Simulation summary

Calculations on TiNi2Sn (Fm-3m) (at 6 GPa) with PBEsol (remark: without LO-TO splitting) yield a highest optical phonon frequency at Γ of 231 cm^-1.

With PBEsol, we obtain for rhombohedral antimony (at 1 GPa) (remark: without LO-TO splitting) a highest optical phonon frequency at Γ of 134 cm^-1. Experimentally, Sb (rhombohedral beta-antimony, R-3m) at ambient pressure has a highest zone-centre phonon of 150.1 cm⁻¹ (Raman microscopy).

With PBEsol, we obtain for half-Heusler titanium cobalt antimonide (#216) (remark: without LO-TO splitting) a highest optical phonon frequency at Γ of 264 cm^-1. In the lab, it shows a highest zone-centre phonon of 264 cm⁻¹ (half-Heusler, 300 K, Raman spectroscopy).

Calculations on Mo3Ag (Pm-3m) with EAM (force field) (remark: without LO-TO splitting) yield a highest optical phonon frequency at Γ of 204 cm^-1.

With PBEsol, we obtain for BAlN2 (#115) (remark: without LO-TO splitting) a highest optical phonon frequency at Γ of 940 cm^-1.

With PET-OMAD-S (machine-learned potential), we obtain for NbC (niobium carbide) (#194) (remark: without LO-TO splitting) a highest optical phonon frequency at Γ of 714 cm^-1.

Calculations on Pt2Si (diplatinum silicide) (#139) with SevenNet-l3i5 (machine-learned potential) (remark: doubtful: this method may have relaxed the cell to another structure than the given one; without LO-TO splitting) yield a highest optical phonon frequency at Γ of 280 cm^-1.

With PBEsol, we obtain for TaHfC2 (#123) (remark: without LO-TO splitting) a highest optical phonon frequency at Γ of 645 cm^-1.

Calculations on α-tin (-2% uniaxial strain along [111]) with r2SCAN (remark: without LO-TO splitting) yield a highest optical phonon frequency at Γ of 193 cm^-1. In the lab, Sn (alpha (diamond cubic), Fd-3m) shows a highest zone-centre phonon of 196.7 cm⁻¹ (film, 300 K, Raman mapping).

With r2SCAN+rVV10, we obtain for RhBr3 (rhodium(III) bromide) (#12) (remark: without LO-TO splitting) a highest optical phonon frequency at Γ of 258 cm^-1.

With PBEsol, we obtain for PdAsSe (#198) (remark: without LO-TO splitting) a highest optical phonon frequency at Γ of 228 cm^-1.

Calculations on CaCuN (#194) with PET-MAD-S 1.6 (machine-learned potential) (remark: without LO-TO splitting) yield a highest optical phonon frequency at Γ of 288 cm^-1.

Calculations on TaNbN2 (#187) with PET-OMat-S (machine-learned potential) (remark: without LO-TO splitting) yield a highest optical phonon frequency at Γ of 624 cm^-1.

Calculations on Na3As (sodium arsenide) (#194) with PBEsol (remark: without LO-TO splitting) yield a highest optical phonon frequency at Γ of 210 cm^-1.

With PBEsol, we obtain for zinc-blende beryllium sulfide (#216) (+3% uniaxial strain along [111], other dimensions held) (remark: without LO-TO splitting) a highest optical phonon frequency at Γ of 563 cm^-1.

Calculations on 2H-tin disulfide (#164) (-0.5% biaxial strain in the (0001) plane) with LDA (remark: without LO-TO splitting) yield a highest optical phonon frequency at Γ of 341 cm^-1. Experiment gives unstrained SnS2 (P-3m1) a highest zone-centre phonon of 339 cm⁻¹ (single crystal, room-temperature far-infrared reflectivity).

Calculations on D022 titanium trialuminide with PET-OMAD-S (machine-learned potential) (remark: without LO-TO splitting) yield a highest optical phonon frequency at Γ of 334 cm^-1.

With r2SCAN, we obtain for Rb3TlF6 (#14) (remark: without LO-TO splitting) a highest optical phonon frequency at Γ of 449 cm^-1.

With PBEsol, we obtain for In4P3As (#121) (remark: without LO-TO splitting) a highest optical phonon frequency at Γ of 325 cm^-1.

Calculations on LiHgN (#216) with PET-OMAD-S (machine-learned potential) (remark: without LO-TO splitting) yield a highest optical phonon frequency at Γ of 287 cm^-1.

With PBE, we obtain for CsCl-type cesium bromide (at 4 GPa) (remark: without LO-TO splitting) a highest optical phonon frequency at Γ of 95 cm^-1. Measurements on CsBr (Pm-3m) at ambient pressure find a highest zone-centre phonon of 76.39 cm⁻¹ (measured phonon dispersion).

With PBEsol, we obtain for anti-CdI2-type tantalum hemicarbide (-3.6% biaxial strain in the (0001) plane, other dimensions held) (remark: without LO-TO splitting) a highest optical phonon frequency at Γ of 727 cm^-1.

Calculations on cubic cesium potassium antimonide (at 6 GPa) with PBEsol (remark: without LO-TO splitting) yield a highest optical phonon frequency at Γ of 149 cm^-1.

Calculations on In2AlAs3 (#156) with PET-OMAD-S (machine-learned potential) (remark: without LO-TO splitting) yield a highest optical phonon frequency at Γ of 344 cm^-1.